{"formula": "B3 N1 P2", "sg": "Imm2, #44", "case": "+3.6% uniaxial strain along [001], other dimensions held", "xc": "r2SCAN meta-GGA", "calculated band gap [eV]": 0.94}
{"formula": "RhSi3P2", "sg": "P1", "xc": "HSE06 hybrid DFT", "calculated band gap [eV]": 0.98}
{"formula": "AuAlS2", "sg": "Pccm", "xc": "HSE06 hybrid DFT", "calculated band gap [eV]": 2.07}
{"formula": "B11 Cs3 H2 Si1", "sg": "I4mm, #107", "xc": "HSE06 hybrid DFT", "calculated band gap [eV]": 0.57}
{"formula": "Ba2 Br1 F3", "sg": "P-3m1, #164", "xc": "HSE06 hybrid DFT", "calculated band gap [eV]": 6.70}
{"formula": "Mn1 O1 S1 Sr1", "sg": "Cmc21, #36", "xc": "HSE06 hybrid DFT", "calculated band gap [eV]": 3.65}
{"formula": "Pb4 Se1 Te3", "sg": "P4/mmm, #123", "case": "+1.5% biaxial strain in the (110) plane", "xc": "mTASK", "calculated band gap [eV]": 1.37}
{"formula": "Al1 Ce1 Mg3 Ni1", "sg": "Cmcm, #63", "xc": "DFT-LDA", "calculated band gap [eV]": 0.00}
{"formula": "Ba3 Li4 N6 Si2", "sg": "C2/m, #12", "xc": "HSE06 hybrid DFT", "calculated band gap [eV]": 2.66}
{"formula": "Cu1 Pd4 Sb2 Sr1", "sg": "R-3m, #166", "xc": "r2SCAN meta-GGA", "calculated band gap [eV]": 0.00}
{"formula": "Ga1 Li1 N2 Sr1", "sg": "C2/m, #12", "xc": "HSE06 hybrid DFT", "calculated band gap [eV]": 3.17}
{"formula": "LaOF", "sg": "P4/nmm", "xc": "HSE06 hybrid DFT", "calculated band gap [eV]": 6.14}
{"formula": "In1 Sb2 Zn2", "sg": "I4/mmm, #139", "xc": "r²SCAN+rVV10", "calculated band gap [eV]": 0.00}
{"formula": "ErCrTeO6", "sg": "P-31c", "xc": "HSE06 hybrid DFT", "remark": "4f levels left out", "calculated band gap [eV]": 4.47}
{"formula": "C1 Ge3 Pb4", "sg": "Amm2, #38", "xc": "DFT-LDA", "calculated band gap [eV]": 0.00}
{"formula": "Bi3 H1 Sr5", "sg": "I4/mcm, #140", "xc": "HSE06 hybrid DFT", "calculated band gap [eV]": 0.88}
{"formula": "MgCr2O4", "sg": "Cmcm", "xc": "HSEsol", "calculated band gap [eV]": 3.87, "experimental value": "MgCr2O4 (Fd-3m): optical gap = 1.95 eV (nanostructure, diffuse reflectance)"}
{"formula": "Ag2 Sc1 Te3", "sg": "C2/m, #12", "xc": "r²SCAN+rVV10", "calculated band gap [eV]": 0.00}
{"formula": "Mg1 O5 Zr2", "sg": "Cmcm, #63", "xc": "DD-RSH-CAM with spin-orbit coupling", "calculated band gap [eV]": 7.77}
{"formula": "As1 Eu1 Na3 Sb2 Sr2", "sg": "Amm2, #38", "xc": "r²SCAN+rVV10", "calculated band gap [eV]": 0.30}
{"formula": "Cu5 Fe1 O8", "sg": "F-43m, #216", "xc": "HSE06 hybrid DFT", "calculated band gap [eV]": 0.67}
{"formula": "Ag4 Al6 Ir1 Ni1", "sg": "P4mm, #99", "xc": "HSE06 hybrid DFT", "calculated band gap [eV]": 0.00}
{"formula": "La2 Rh3 Ru1", "sg": "P63/mmc, #194", "xc": "r2SCAN meta-GGA", "calculated band gap [eV]": 0.00}
{"formula": "Na4 Se8 U1 Y3", "sg": "R-3m, #166", "xc": "HSE06 hybrid DFT", "calculated band gap [eV]": 1.10}